When non-crystalline (In2O3)0.613(SiO2)0.387 is calculated with r²SCAN+rVV10 (remark: a learned potential made the glass), the Cahill-Pohl minimum thermal conductivity at room temperature is 0.90 W/m·K, the high-temperature limit of the Cahill-Pohl minimum thermal conductivity is 1.0 W/m·K, the longitudinal sound velocity is 5.02 km/s and the shear-wave velocity V_S is 2.49 km/s.
When ML HfSe2 supported on Mo (110) is calculated with r²SCAN+rVV10 with HSE06 band edges (remark: this method failed a lab check: a barrier's change between two contacts, against spectra), the Φ_Bn is 0.224 eV and the Φ_Bp is 0.912 eV.
We ran HISS+SOC on Y3Zr (Pmm2) and found that its density of states within about 0.2 eV of the Fermi energy is 1.255 states/eV per atom and its ⟨v_F⟩ is 2.826 10⁵ m/s.
As measured, C7H4FeN3O2S2 (P-1) has a volume of 12.81 Å³/atom (273 K, diffraction). When C7H4FeN3O2S2 (P-1) is calculated with r²SCAN+rVV10, the atomic volume is 12.4 Å^3/atom.
We ran r2SCAN on zinc tellurite (ZnTeO3) (Pbca) and found that its m_e* along b is 1.6 m_0, its a-axis electron effective mass is 1.7 m_0 and its c-axis electron effective mass is 1.9 m_0.
When C10H8Br2HgN2S2 (C2/c) is calculated with r²SCAN+rVV10, the effective mass of electrons at an angle of 10° to the crystallographic a axis is 3.0 m_0, the electron effective mass along a direction 10° from the reciprocal axis c* is 4.5 m_0 and the m_e* along b is 5.6 m_0.
We ran r2SCAN on Y2NiAu3Al4 (P-4m2) and found that its interband imaginary permittivity ε″ at 0.5 eV is 59, its interband imaginary permittivity ε″ at 0.75 eV is 43, its interband imaginary permittivity ε″ at 1 eV is 24, its interband imaginary permittivity ε″ at 1.25 eV is 19, its interband imaginary permittivity ε″ at 1.5 eV is 16 and its interband imaginary permittivity ε″ at 2 eV is 10.
We ran N12 on ordered ZrSb0.5P0.5 (P63/mmc) and found that its enthalpy of formation is -1.27 eV per atom.
We ran r2SCAN on Ti2VMo2 (R-3m) and found that its titanium site moment is 0.30 Bohr magnetons, its vanadium site moment is -0.29 Bohr magnetons and its molybdenum site moment is 0.05 Bohr magnetons.
When electron carriers in Sr2WN3 (P-1) is calculated with r²SCAN + SOC (remark: The undoped crystal's own electrons and holes change the coefficient by 10 μV/K or more up to 10¹⁸ per cm³ at 900 K, and the second set's often at heavier doping and lower temperature too. Those values hang on the gap, and on giving electrons and holes the same relaxation time. r2SCAN usually makes a gap too narrow. HSE06 gives these bands a gap of 1.71 eV), the thermoelectric power (TEP) at 600 K with doping of 1e+18 per cubic centimetre is -612 μV/K, the thermoelectric power (TEP) at 600 K with doping of 1e+19 per cubic centimetre is -414 μV/K, the thermoelectric power (TEP) at 600 K with doping of 1e+20 per cubic centimetre is -223 μV/K and the thermoelectric power (TEP) at 600 K with doping of 1e+21 per cubic centimetre is -71 μV/K.
We ran r2SCAN on Na2Rh2GeO6 (C2/m) and found that its atomic volume is 11.4 Å^3/atom.
We ran r2SCAN on Sr2BiZnO5 (Cmc21) and found that its nearest-neighbour Zn–O distance is 1.93 Å, its nearest-neighbour Bi–O distance is 2.23 Å and its nearest-neighbour Sr–O distance is 2.48 Å.
We ran r2SCAN on La3Ni (Pnma) and found that its d(log moment)/d(log volume) is 22.1 and its bulk modulus B is 23.5 GPa.
When TaN (Pm-3m) (on the lattice of WN) is calculated with HSE06, the density of states within about 0.2 eV of the Fermi energy is 0.553 states/eV per atom.
We ran HSE06 on MgMnInO4 (P4122) and found that its computed smallest direct band-gap energy E_g,dir is 2.88 eV.
When MgHgS2 (P-4m2) is calculated with r2SCAN, the lowest zone-center optical phonon frequency (negative if imaginary) is 51.75 1/cm.
When LaCu6In6 (Immm) is calculated with r2SCAN, the La 5d projected DOS at the Fermi level (states/eV per La atom) is 0.52, the La 4f projected DOS at the Fermi level (states/eV per La atom) is 0.078, the Cu 3d projected DOS at the Fermi level (states/eV per Cu atom) is 0.066, the In 5s projected DOS at the Fermi level (states/eV per In atom) is 0.047 and the In 5p projected DOS at the Fermi level (states/eV per In atom) is 0.24.
We ran r²SCAN+rVV10 on Co(IO3)2·4H2O (P21/c) and found that its nearest-neighbour H–O distance is 0.98 Å, its nearest-neighbour I–O distance is 1.81 Å and its nearest-neighbour Co–O distance is 2.00 Å.
When C2H8Co2O8P2 (P21/c) is calculated with r²SCAN+rVV10, the VB1–VB2 splitting in the spin channel of the VBM is 0.00 eV.
We ran r²SCAN+U shifted to the HSE06 gap on LiFe4CrO8 (C2/m) and found that its refractive index in the long-wavelength limit is 2.23, its ε_inf is 4.97, its n(589 nm) is 2.35, its birefringence in the long-wavelength limit is 0.098, its optical anisotropy Δn (589 nm) is 0.120 and its Abbe number is 12.
When rubidium stannate (Rb2SnO3) (Cmcm) is calculated with r2SCAN, the mass density is 4.88 g/cc, the E_compound − E_competing phases is -43 meV atom⁻¹ and the cohesive energy (E_coh) is 3.97 eV per atom.
Measurements on SrAl2O4 (P21) find a band gap of 6.5 eV. We ran G0W0 with the Bethe-Salpeter equation (from r²SCAN) on SrAl2O4 (P21) and found that its computed G0W0+BSE optical gap is 6.53 eV, its lowest direct exciton energy (G0W0+BSE) is 6.63 eV and its computed E_b of the optical-gap exciton is 0.76 eV.
We ran r²SCAN+rVV10 on Nd5Bi3 (P63/mcm) and found that its position of the reflectivity dip is 540 nm and its reflectance at the dip minimum is 36 %.
When a germanium atom occupying a molybdenum lattice site in molybdenum trioxide-II (P21/m) (1/8 substitution) is calculated with rVV10, the net spin magnetization integrated over the cell is 2 Bohr magnetons and the largest single-site spin moment (m_max) is 0.955 Bohr magnetons.